Calculated properties

| crystal | space group | functional | result | expt. |
|---|---|---|---|---|
| ULiRbSe3 | No. 63 | r2SCAN+rVV10 | largest spin moment within a sphere 1.99 μB | - |
| Ge2VF8 | P-1 | r2SCAN+U+rVV10 | largest spin moment within a sphere 0.77 μB | - |
| Nb5Fe6Al | Immm | r²SCAN | largest spin moment within a sphere 1.87 μB; best other order less best altermagnet -60 meV per magnetic atom | - |
| CrMnB | C2/m | r²SCAN | largest spin moment within a sphere 2.04 μB | - |
| PdNiV6 | No. 200 | r²SCAN | largest spin moment within a sphere 0.69 μB | - |
| MnGeON | No. 129 | r2SCAN+rVV10 | largest spin moment within a sphere 2.88 μB | - |
| CoFe3La2Si4 | No. 115 | r²SCAN | largest spin moment within a sphere 2.45 μB | - |
| Rh5V2Ge | No. 55 | r²SCAN | largest spin moment within a sphere 1.17 μB; best other order less best altermagnet -56 meV per magnetic atom | - |
| SnEuBa | No. 62 | r²SCAN | largest spin moment within a sphere 6.95 μB; mean spin splitting in the top 1 eV of filled states 0.004 eV; mean spin splitting in the bottom 1 eV of empty states 0.028 eV; best other order less best altermagnet 2.4 meV per magnetic atom | - |
| distrontium ruthenate | No. 142 | r²SCAN | largest spin moment within a sphere 1.10 μB; best other order less best altermagnet -185 meV per magnetic atom | - |
| Sr2MnIr4Ge3 | P-4m2 | r²SCAN | largest spin moment within a sphere 3.71 μB | - |
| IrV2S4 | C2/m | r²SCAN | largest spin moment within a sphere 1.73 μB | - |
| Ru8Ca3SrBa12O36 | No. 164 | r²SCAN | largest spin moment within a sphere 1.42 μB | - |
| Pa2PuO7 | R-3m | r²SCAN | largest spin moment within a sphere 3.57 μB | - |
| CoFe2P3O12 | No. 167 | r2SCAN+U | largest spin moment within a sphere 3.96 μB; mean spin splitting in the top 1 eV of filled states 0.015 eV; mean spin splitting in the bottom 1 eV of empty states 0.015 eV | - |
| GdCoIn5 | P4/mmm | r²SCAN | largest spin moment within a sphere 7.18 μB | - |
| MnPd5Ge | P4/mmm | r²SCAN | largest spin moment within a sphere 4.21 μB | - |
| MoCrP | P-62m | r²SCAN | largest spin moment within a sphere 2.10 μB | - |
| InBa3N | No. 12 | r2SCAN+rVV10 | largest spin moment within a sphere 0.54 μB | - |
| Na2VF5 | C2/c | r2SCAN+U | largest spin moment within a sphere 1.52 μB; mean spin splitting in the top 1 eV of filled states 0.007 eV; mean spin splitting in the bottom 1 eV of empty states 0.008 eV; best other order less best altermagnet 0.0 meV per magnetic atom | - |
| Pu2BaCs2O7 | No. 139 | r2SCAN+U | largest spin moment within a sphere 2.66 μB; best other order less best altermagnet -4.7 meV per magnetic atom | - |
| GaFe3N | No. 166 | r²SCAN | largest spin moment within a sphere 2.22 μB | - |
| AuBaF6 | No. 2 | r²SCAN | largest spin moment within a sphere 0.40 μB | - |
| IrRhLaO6 | No. 163 | r²SCAN | largest spin moment within a sphere 0.89 μB | - |
| delafossite YbTlSe2 | - | r2SCAN+rVV10 | largest spin moment within a sphere 0.63 μB | - |
| AgCrZrS4 | P2/m | r²SCAN | largest spin moment within a sphere 2.78 μB | - |
| Zn4CoBa2 | No. 139 | r²SCAN | largest spin moment within a sphere 1.14 μB | - |
| copper(II) bromide | No. 12 | r2SCAN+U+rVV10 | largest spin moment within a sphere 0.47 μB | ordered moment 0.39 μB (for Cu, at 1.8 K, by neutron diffraction, on a powder) |
| MnRb2P4O12 | No. 14 | r2SCAN+U | largest spin moment within a sphere 4.30 μB; best other order less best altermagnet -0.9 meV per magnetic atom | - |
| RuMgBiO6 | No. 163 | r²SCAN | largest spin moment within a sphere 1.37 μB | - |
| Rh2MnCa2 | No. 71 | r²SCAN | largest spin moment within a sphere 3.89 μB | - |
| FeZnAl2 | P4/mmm | r²SCAN | largest spin moment within a sphere 1.31 μB | - |